Reported measurements

Fe6Ge6Li (hexagonal, P6/mmm, 39 atoms per cell, X-ray diffraction) by measurement -> unit cell volume 531.9 Å³, or 13.64 Å³ per atom
RbMgF3 (P63/mmc, Z = 6, single crystal, 301 K, single-crystal X-ray diffraction) by measurement -> unit cell volume 419.2 Å³, or 13.97 Å³ per atom
Mg3NF3 (cubic, Pm-3m, 7 atoms per cell, powder X-ray diffraction) by measurement -> unit cell volume 74.94 Å³, or 10.71 Å³ per atom
Gd (hexagonal, P63/mmc, 2 atoms per cell) by measurement -> unit cell volume 66.21 Å³, or 33.11 Å³ per atom
KV4O10 (Cmcm, 60 atoms per cell, diffraction) by measurement -> unit cell volume 795.9 Å³, or 13.26 Å³ per atom
YOF (rhombohedral, R-3m, Z = 6, powder, hexagonal axes, X-ray diffraction) by measurement -> unit cell volume 235.9 Å³, or 13.10 Å³ per atom
InSb (F-43m, 8 atoms per cell) by measurement -> unit cell volume 271.8 Å³, or 33.97 Å³ per atom
ZnO (zinc-blende, F-43m, Z = 4) by measurement -> unit cell volume 89.31 Å³, or 11.16 Å³ per atom
YVO4 (zircon, I41/amd, Z = 4, 293 K, diffraction) by measurement -> unit cell volume 318.7 Å³, or 13.28 Å³ per atom
LiCdFeF6 (LiCaAlF6 type, P-31c, 18 atoms per cell) by measurement -> unit cell volume 216.5 Å³, or 12.03 Å³ per atom
TiS (NiAs type, P63/mmc, 4 atoms per cell) by measurement -> unit cell volume 60.13 Å³, or 15.03 Å³ per atom
Sr3NiPtO6 (K4CdCl6-type, hexagonal setting, R-3c, hexagonal axes, 66 atoms per cell, 300 K, powder X-ray diffraction) by measurement -> unit cell volume 891.8 Å³, or 13.51 Å³ per atom
Fe2CuGe2 (Pmma, 10 atoms per cell, diffraction) by measurement -> unit cell volume 133.9 Å³, or 13.39 Å³ per atom
Mg2TiO4 (spinel, Fd-3m, 56 atoms per cell, polycrystal, slowly cooled from 1200 C) by measurement -> unit cell volume 602.3 Å³, or 10.76 Å³ per atom
K2OsNCl5 (Pnma, Z = 4, diffraction) by measurement -> unit cell volume 894.1 Å³, or 24.83 Å³ per atom
YbB2 (AlB2 type, P6/mmm, Z = 1) by measurement -> unit cell volume 34.14 Å³, or 11.38 Å³ per atom